Task: estimate the PET-MAD-S 1.6 (machine-learned potential) result for chalcopyrite AgAlSe$_{2}$ (space group I$\bar{4}$2d).
Answer: atomic volume 25 Å³ per atom
Experimentally, it has a volume of 23.83 Å³/atom (diffraction).

Q: What does r2SCAN give for monoclinic HfO$_{2}$ (space group P2$_{1}$/c)?
A: The strongest IR peak position is 312 cm⁻¹, the absolute infrared intensity of the most intense band is 706 km/mol, the ΣI_IR is 3111 km/mol and the ω$_{LO}$,max is 804 cm⁻¹.

Q: What does r2SCAN give for LuHfCN (space group P4/mmm)?
A: The ρ is 12.29 g/cc, the decomposition energy ΔE$_{d}$ (compound minus competing phases) is 67 meV atom⁻¹, the E$_{coh}$ per atom is 7.28 eV atom⁻¹ and the N(E$_{F}$) is 0.06 per eV per atom.

Q: What does r2SCAN give for Y2MgS4 (space group Cmc21)?
A: The maximum Pockels coefficient r$_{max}$ is 2.64 pm/V, the (n³r)_max is 40.5 pm/V and the highest n³r normalized by the relative permittivity in the field direction is 2.32 pm/V.

Q: What does r2SCAN+D3(BJ) give for Ag$_{3}$Ga$_{3}$S$_{3}$Te$_{2}$Se (space group P31m)?
A: The ρ is 5.540 g/cc, the nearest-neighbor distance averaged over all atoms is 2.450 Å, the cell parameter a is 6.499 Å, the unit-cell edge length c is 7.893 Å and the ⟨d⟩ from the Ag site to its 4 NNs is 2.598 Å.

Q: What does r2SCAN+rVV10 give for silicon boron aluminum oxynitride glass (Si$_{0.45}$B$_{0.36}$Al$_{0.19}$O$_{0.774}$N$_{0.634}$) (remark: a learned potential made the glass)?
A: The mass density is 2.596 g/cc, the E is 130 GPa, the ⟨CN_cation⟩ is 3.68, the average bond length is 1.636 Å and the energy of formation from the elements is -1.95 eV atom⁻¹.

Q: What does r2SCAN with HSE06 band edges give for vanadium substituting for Sc in ordered Sc$_{0.125}$Ga$_{0.875}$N (space group Cm) (at the defect's most favorable μ limit) (remark: further charges may be stable)?
A: The formation energy E$_{f}$ of the defect with charge +2 for a Fermi level at the top of the valence band is -3.79 eV, the formation energy E$_{f}$ of the defect with charge +1 for a Fermi level at the top of the valence band is -2.09 eV and the formation energy E$_{f}$ of the defect with charge 0 for a Fermi level at the top of the valence band is 0.25 eV.

Q: What does r2SCAN+rVV10 give for Bi$_{5}$Al$_{3}$Br$_{12}$ (space group R$\bar{3}$c)?
A: The modulus of elasticity in shear is 5.4 GPa, the E is 14.7 GPa, the Poisson's ratio ν is 0.37, the ρ is 5.17 g/cc, the bulk modulus of elasticity is 19.1 GPa and the elastic anisotropy (universal index) is 0.80.

Task: estimate the MS0 result for La$_{7}$In (space group Fm$\bar{3}$m) (uniaxial strain ∥ [110]: +4.5%).
Answer: density of electronic states g(E) within roughly 0.2 eV on either side of the Fermi level 1.260 states/eV per atom, energy relative to the unstrained structure 6.667 meV atom⁻¹ and uniaxial stress (tension positive) 1.480 GPa

Q: What does r2SCAN with HSE06 band edges give for Br vacancy in Li6NBr3 (space group Ibca) (site 8d at 0.25 0.23 0)?
A: The no-phonon line energy for hole trapping by the defect in charge state 0 is 2.37 eV, the Franck-Condon shift d$_{FC}$ for capture of a hole by a center of charge 0 is 0.85 eV, the mean phonon energy ħω for hole capture at q = 0 is 41 meV, the lower limit on the Huang–Rhys factor for hole capture by a center of charge 0 is 20.7, the classical barrier ΔE$_{b}$ for non-radiative hole capture in the 0 charge state is 0.69 eV and the emission peak energy for radiative hole capture in charge state 0 is 1.52 eV.

Q: What does HSE06 give for Pr$_{2}$ZnPdO$_{6}$ (space group P2$_{1}$/c) (remark: 4f levels left out)?
A: The calculated minimum direct energy gap is 2.96 eV.

Q: What does r2SCAN+rVV10 give for Sr$_{4}$BiSbO (space group I4mm) (T = 300 K)?
A: The κ$_{lat}$ (a axis) is 2.5 W/mK, the lattice thermal conductivity κ$_{l}$ in the b direction is 2.5 W/mK and the κ$_{lat}$ (c axis) is 1.2 W/mK.